First-principles data

Eu₂AlTaO₆ (R3̄) | PBE | crystallographic density D_x 8.41 g/cm³ | decomposition energy (negative if stable) -17 meV per atom | cohesive energy (E_coh) 6.43 eV/atom
NaPaXe₂Cl₆ (Fm3̄m) | r²SCAN+rVV10 | net spin moment 0.00 μB/atom
Na3Pt (P63/mcm) | PBE | net spin moment 0.00 μB/atom
CaPd₃ (Pnma), non-spin-polarized | r2SCAN | volume 18.1 Å³/atom
CsFeCrF₆ (Imma) | r²SCAN+U | largest atomic magnetic moment 3.45 μB | magnetization 0.00 T | ferromagnetic stabilization energy relative to the lowest competing magnetic order -12 meV per magnetic atom
In₂TeS₂ (Cmc2₁) | r²SCAN+rVV10 | calculated direct band gap 1.29 eV
B₆P (R3̄m), biaxially strained by +2.4% in the (0001) plane, cell otherwise fixed | WC | electron effective mass m* 0.37 mₑ
cubic Laves phase LuAl2 (Fd-3m) | r2SCAN | λ_ep 0.352 | electron mean free path at room temperature 7.955 nm
La5Bi3 (P63/mcm) | PBE | formation enthalpy -0.84 eV/atom
Zr3Ti4N7 (R3m) | PBE | unit cell dimension a 3.119 angstrom | unit-cell edge length c 53.33 angstrom | crystallographic density D_x 6.244 g/cm³ | nearest-neighbor distance averaged over all atoms 2.189 angstrom | shortest Zr–neighbor distance in the first coordination shell 2.259 angstrom | distance from zirconium to the furthest atom in its first coordination sphere 2.265 angstrom
KLiO (P4/nmm) | r2SCAN | elastic shear modulus 29 GPa | modulus of elasticity 70 GPa
Na₃BO₃ (P6₃/m) | r2SCAN | crystallographic density D_x 2.53 g/cm³ | decomposition energy (negative if stable) 31 meV per atom
KSnSb (P6₃mc) | PBEsol (remark: without LO-TO splitting) | highest Γ-point phonon frequency 176 cm^-1
beta-BaZrF₆ | r2SCAN | calculated direct band gap 7.23 eV
Li2TaNbO6 (R3) | PBE | θ_D from the mean sound velocity 513.6 K
NiAl₇ (C2/m), neutral Cᵢ, 32-atom supercell, referenced to the pure elements | PBEsol | E_form 1.37 eV
MoSSe, sheet, two layers, parallel, S over a hollow | LDA | interlayer binding energy E_b of the two sheets 0.311 J/m^2
ordered Li₂Te₀.₇₅S₀.₂₅ (Pm3̄m) | r²SCAN+D3(BJ) | hole effective mass (harmonic mean over directions) 0.523 mₑ
Li2Pt (P6/mmm), compare: elements | LDA | V_LDA 12.60 Å³/atom | LDA formation energy -0.536 eV/atom; vs experimental value: volume 13.46 Å³/atom (diffraction)
BaCaSiO4 (P3m1) | r2SCAN | crystallographic density D_x 4.39 g/cm³ | decomposition energy (negative if stable) 47 meV per atom | cohesive energy (E_coh) 6.13 eV/atom
GdAc₂O₄Cl (P4/mmm) | r²SCAN+rVV10 | formation enthalpy -3.53 eV/atom
Nb₂C (P3̄m1) | PET-OMat-S (machine-learned potential) | volume 14.3 Å³/atom
In₂AlN₃ (P3̄m1) | PBEsol | C33 422.7 GPa | C44 111.3 GPa | ν_VRH 0.257 | v_L (polycrystal) 6.944 km s⁻¹ | polycrystalline shear wave velocity 3.973 km s⁻¹ | θ_D from the mean sound velocity 588.4 K
Ba₂ZnWO₆ (Fm3̄m), external pressure of 8 GPa | HSE06@PBE | calculated direct band gap 5.037 eV
beta-Co(OH)₂ | r2SCAN | crystallographic density D_x 3.86 g/cm³ | decomposition energy (negative if stable) 50 meV per atom | cohesive energy (E_coh) 4.07 eV/atom; vs experimental value: density 3.81 g/cm³ (β, C6 type)
NbTi3N4 (Cmmm) | PBEsol | θ_D from the mean sound velocity 861.2 K
YAlN₂ (P3m1) | WC | electron effective mass m* 0.25 mₑ
Zn₂NCl (P3m1), atomically thin sheet, N = 3 layers | PET-OMAD-S+D3(BJ) (machine-learned potential) | cleaving energy 0.50 J/m^2
Rb₂O (R3̄m), (101̄1) facet, 18.2 Å thick film | PBE | surface electron affinity χ 1.48 eV
SrSeO₃ (P2₁/c) | PBE | volume 16.8 Å³/atom; vs experimental value: SrSeO3 (P21/m): volume 15.29 Å³/atom (295 K, diffraction)
NaIrPtB₂ (Fdd2) | PBE | volume 14.6 Å³/atom
KNaTe (P4/nmm) | LDA | formation enthalpy -1.02 eV/atom